Simulation summary

Na2GaAlO4 [I-4] | PBEsol | lowest zone-center optical phonon frequency (negative if imaginary) 144.3 cm^-1 | relative permittivity ε_r (electronic contribution, averaged over directions) 2.894 | direction-averaged lattice contribution to the thermal conductivity at 300 K 6.856 W/m·K | in-plane (⊥ c) lattice thermal conductivity at 300 K 6.972 W/m·K | κ_ph ∥ c at 300 K 6.624 W/m·K | lattice thermal conductivity (κ_xx + κ_yy + κ_zz)/3 at 300 K with one isotope per element 6.867 W/m·K
SnCs2Br5F [I4mm] | r²SCAN+rVV10 | conduction-band effective mass 0.44 m_0
MoSnF5 [C2/c], (110) surface, top layer Sn, then 2 F | r²SCAN+U | direction-averaged surface stress (tensile positive) 0.2 N/m
Ag7PSe6 argyrodite | r2SCAN | enthalpy of formation -0.17 eV atom⁻¹
Si2CGe [C2] | r2SCAN | calculated E_g 0.26 eV
KLiWF6 [C2/c] | r²SCAN+U | magnetic moment 0.22 μ_B/atom
ordered In0.6Al0.4As [R3m], +3% axial strain in the [0001] direction | r2SCAN | lowest zone-center optical phonon frequency (negative if imaginary) 35.83 cm^-1
Ir6RhMn2 [C2/m] | r2SCAN | stiffness coefficient c11 429 GPa | stiffness coefficient c12 180 GPa | stiffness coefficient c13 192 GPa | stiffness coefficient c22 442 GPa | stiffness coefficient c23 205 GPa | stiffness coefficient c33 451 GPa
Al2LiTe3I [Cm] | DD-r²SCANH with spin-orbit coupling | calculated E_g 3.10 eV
Ga3Sc5 [C2/m] | r2SCAN | mass density 4.32 g/cc | energy relative to competing phases 9 meV/atom | cohesion energy 4.17 eV atom⁻¹ | DOS at the Fermi level 0.84 per eV per atom
YCuO3 [Pnma] | r2SCAN | √⟨u_a²⟩ of O at 298 K 0.084 Å | r.m.s. amplitude of vibration of oxygen parallel to the b axis at 298 K 0.071 Å | rms thermal displacement of O atoms parallel to c at 298 K 0.074 Å
In3BP4 [Imm2] | PET-MAD-S 1.6 (machine-learned potential) | mean atomic volume 22.8 Å³/atom
WPt2Al [P4/mmm] | PBEsol | enthalpy of formation -0.54 eV atom⁻¹
LaScAu2Ga2 [P-3m1] | r2SCAN | zz component of the La electric-field-gradient tensor in its principal axis system -4.87 ×10²¹ V/m² | La-site field-gradient asymmetry parameter 0.00 | La quadrupolar coupling magnitude 24.3 MHz | highest nuclear quadrupole resonance frequency of lanthanum 5.20 MHz | zz component of the Sc electric-field-gradient tensor in its principal axis system 1.57 ×10²¹ V/m² | Sc-site field-gradient asymmetry parameter 0.00
AuPt2PdBa8 [P2/m] | r2SCAN | stiffness coefficient c11 27.9 GPa | stiffness coefficient c12 14.3 GPa | stiffness coefficient c13 19.1 GPa | stiffness coefficient c22 35.9 GPa | stiffness coefficient c23 18.0 GPa | stiffness coefficient c33 28.5 GPa
ScTbRb2Te4 [P2/m], Te vacancy, 2n position, fractional coordinates 0.28, 0.5, 0.31, growth limit with the lowest E_form for this defect | r²SCAN+rVV10 with HSE06 band edges (remark: further charges may be stable) | formation energy (charge +2, Fermi level at VBM) -1.03 eV | formation energy (charge +1, Fermi level at VBM) -0.02 eV
Al4Ga3PdLa2 [P-4m2] | r2SCAN | Pd quadrupolar coupling magnitude 89.3 MHz | highest nuclear quadrupole resonance frequency of palladium 26.8 MHz
MoSn4S10 [C2/m] | HSE06 | magnetic moment 0.13 μ_B/atom
face-centered cubic Ag(111)/rhombohedral RbLuSe2(10-14) stack | r²SCAN+rVV10 | shortest distance across the interface 2.81 Å | potential step due to the interface dipole 1.54 eV
TcNiO3 [R-3] | r²SCAN+U | bulk modulus B_0 190 GPa
Sn4CuPd3La2 [P-4m2] | r2SCAN | minimum Pd–Sn interatomic distance 2.63 Å | minimum Cu–Sn interatomic distance 2.65 Å | minimum La–Sn interatomic distance 3.45 Å
ordered Ba0.8Sr0.2Te [R-3m] | r²SCAN + SOC | σ/τ (undoped, 900 K) 0.00022 ×10¹⁸ per Ω m s
TaCaBaN3 [P2_1/c] | HSE06 | calculated E_g 3.38 eV
fcc argon | rVV10 | VRH shear modulus G 2.55 GPa | E_VRH 6.55 GPa | single-crystal elastic constant C11 6.91 GPa | single-crystal elastic constant C12 4.14 GPa | single-crystal elastic constant C44 3.83 GPa [experimental value: shear modulus = 1 GPa (solid, 76.8 K, Hill average of single-crystal elastic constants), Young's modulus = 3.5 GPa (solid, 0 K), C11 = 2.38 GPa (solid, single crystal, 82.3 K, Brillouin scattering), C12 = 1.49 GPa (single crystal, 82 K, Brillouin scattering), C44 = 1.17 GPa (fcc, single crystal, 82 K, Brillouin scattering)]